With PET-MAD-S 1.6 (machine-learned potential), we obtain for Rb2SbBr6 in Fm-3m a volume per atom of 34.4 Å³/atom. When Rb2SbBr6 (I41/amd) is measured, the volume is 34.54 Å³/atom (diffraction).
Calculations on the iron oxide Fe2O3 in No. 64 with r2SCAN+U yield a spontaneous magnetization of 0.00 T and an energy change from FM to the most stable non-FM ordering of -274 meV per magnetic atom. When Fe2O3 (maghemite) is measured, the saturation magnetisation is 0.52 T.
With PET-MAD-S 1.6 (machine-learned potential), we obtain for AlMo3 in P4/mmm a lowest zone-center optical phonon frequency (negative if imaginary) of 149.4 cm⁻¹.
Calculations on rutile-type RuO2 (+2.25% uniaxial strain along [110]) with LDA yield a theoretical band gap of 0.00 eV. When unstrained RuO2 (P42/mnm) is measured, the band gap is 0 eV (a metal, no gap).
Calculations on the radium barium niobium oxide RaBa3Nb2O9 in No. 150 with r2SCAN yield a volume per atom of 17.1 Å³/atom.
With HSE06, we obtain for the barium hafnium nitride BaHfN2 in No. 129 a theoretical smallest direct gap of 2.28 eV. Measurements on BaHfN2 (P4/nmm) find a smallest direct gap of 2.18 eV (298 K, diffuse reflectance).
With PET-OMAD-S (machine-learned potential), we obtain for AlB2P2As in No. 119 (+1.5% uniaxial strain along [001]) a mean phonon thermal conductivity κ_ph at a temperature of 300 K of 102.9 W/mK, a κ_L perpendicular to c at 300 K of 122.3 W/mK and an average κ_L at 300 K (isotopically pure) of 104.9 W/mK.
Calculations on AlB2-type NbB2 in P6/mmm (-1% uniaxial strain along [11-20]) with r2SCAN yield an intrinsic resistivity at 300 K of 9.6 uOhm cm. As measured, unstrained NbB2 (P6/mmm) has a resistivity of 12 μΩ cm (295 K, handbook value).